* Ra3Si4P6 in P21/m: r²SCAN calculated E$_{gap}$ 0.84 eV
* FePd$_{2}$Cu in #139: TASK calculated E$_{gap}$ 0.00 eV
* tetragonal PbTeO$_{3}$: DD-RSH-CAM with spin-orbit coupling calculated E$_{gap}$ 4.18 eV
* GaSb in R-3m, (10-11) surface, 11.1 Å film: PBEsol calculated E$_{gap}$ 0.00 eV; vs observed: bulk GaSb (zincblende, F-43m): band gap = 0.81 eV (4 K)
* Li$_{6}$Tl$_{3}$In in #11: r²SCAN calculated E$_{gap}$ 0.00 eV
* TlBa$_{2}$CuO$_{5}$ in #123: HSE06 calculated E$_{gap}$ 0.00 eV
* ZnTiW(PO$_{4}$)$_{3}$ in #161: HSE06 calculated E$_{gap}$ 0.52 eV
* Ta$_{3}$VCo$_{2}$ in #42: HSE06 calculated E$_{gap}$ 0.00 eV
* AgAl4Si in R-3m: HSE03 calculated E$_{gap}$ 0.00 eV
* Cu2CoSe4 in Imma: HSE06 calculated E$_{gap}$ 0.00 eV
* PbCdSSe in #186: HISS calculated E$_{gap}$ 2.08 eV
* TaAlSi in Fdd2: HSE06 calculated E$_{gap}$ 0.00 eV
* Pb$_{5}$Sn$_{5}$Se$_{9}$S in #8: HSE06 calculated E$_{gap}$ 1.05 eV
* CaBi$_{2}$S$_{4}$ in #63: HSE06 calculated E$_{gap}$ 1.70 eV
* Mg$_{4}$LaY in #216, -4.5% biaxial strain in the (110) plane, other dimensions held: r²SCAN+rVV10 calculated E$_{gap}$ 0.00 eV
* In4AlAs5 in I-4: r²SCAN calculated E$_{gap}$ 0.56 eV